{"compound": "Sr2IrPtIn4", "space_group": "No. 38", "method": "DFT-PBEsol", "bulk modulus [GPa]": 63}
{"compound": "Si2Te3", "space_group": "No. 162", "method": "r2SCAN+rVV10", "volume [Å³/atom]": 28.3}
{"compound": "BaSrPb2O6", "space_group": "No. 44", "method": "PBEsol+D3(BJ)", "volume [Å³/atom]": 15.3}
{"compound": "Hf10PtSb5", "space_group": "No. 5", "method": "DFT-PBEsol", "density of states within about 0.4 eV of the Fermi level [states/eV per atom]": 0.650}
{"compound": "Rb2Cr2SnSe6", "space_group": "C2/m", "method": "r2SCAN+rVV10", "field gradient Vzz (Rb) [×10²¹ V/m²]": -6.79, "field gradient's asymmetry (Rb)": 0.16, "quadrupole coupling size (Rb) [MHz]": 21.9, "highest NQR line (Rb) [MHz]": 11.0, "field gradient Vzz (Cr) [×10²¹ V/m²]": 0.35, "field gradient's asymmetry (Cr)": 0.88}
{"compound": "InGaS3", "space_group": "Cmc21", "method": "r2SCAN+D3(BJ)", "longest distance from S to its first shell of neighbours [Å]": 2.676}
{"compound": "Mg2Pd9Sb", "space_group": "P4/mmm", "method": "DFT (r2SCAN)", "elastic constant (C11) [GPa]": 177, "elastic constant (C12) [GPa]": 135, "elastic constant (C13) [GPa]": 136, "elastic constant (C33) [GPa]": 175, "elastic constant (C44) [GPa]": 71.2, "elastic constant (C66) [GPa]": 66.3}
{"compound": "CrFe14Ir", "space_group": "No. 65", "method": "r2SCAN with spin–orbit coupling", "orbital moments (spins along b, Cr) [μB]": -0.004, "orbital moments (spins along c, Cr) [μB]": -0.006}
{"compound": "Ce3BeCrS7", "space_group": "No. 173", "method": "hybrid DFT (HSE06)", "computed band gap [eV]": 2.09}
{"compound": "BiTaO4", "space_group": "No. 2", "experiment": "band gap = 2.77 eV (powder, UV-visible diffuse reflectance)", "method": "hybrid DFT (HSE06)", "computed band gap [eV]": 4.27}
{"compound": "In3TeS2", "space_group": "No. 12", "method": "rVV10", "remark": "doubtful: the gap is so narrow that the bands may be inverted", "hole mass (harmonic mean over directions) [m_e]": 0.089}
{"compound": "Hf2TiS5Se", "space_group": "No. 8", "system": "two-dimensional crystal, 2 layers", "method": "r2SCAN+rVV10", "cleavage energy [J/m2]": 0.33}
{"compound": "NiPd2Zn3", "space_group": "No. 164", "method": "DFT (r2SCAN)", "unscreened plasma energy of free electrons [eV]": 6.37, "lowest plasmon [eV]": 13.08, "plasmonic quality −ε1/ε2 at 633 nm": 0.35, "sunlight absorbed by an opaque piece [%]": 33, "daylight through a 10 nm film [%]": 31, "width of hyperbolic range [eV]": 0.00}
{"compound": "Nb3Mn", "space_group": "No. 63", "method": "DFT (r2SCAN)", "elastic constant (C11) [GPa]": 215, "elastic constant (C12) [GPa]": 103, "elastic constant (C13) [GPa]": 103, "elastic constant (C22) [GPa]": 200, "elastic constant (C23) [GPa]": 97.4, "elastic constant (C33) [GPa]": 201}
{"compound": "Cu2FeO2(BO3) ludwigite", "method": "hybrid DFT (HSE06)", "computed least direct gap [eV]": 3.19}
{"compound": "Hf7ZrO16", "space_group": "P1", "system": "Cr on Hf's site, site 1a at 0.53 0.03 0.56", "method": "hybrid DFT (HSE06)", "transition level above valence band (-1/-2) [eV]": 4.24, "transition level below conduction band (-1/-2) [eV]": 1.67}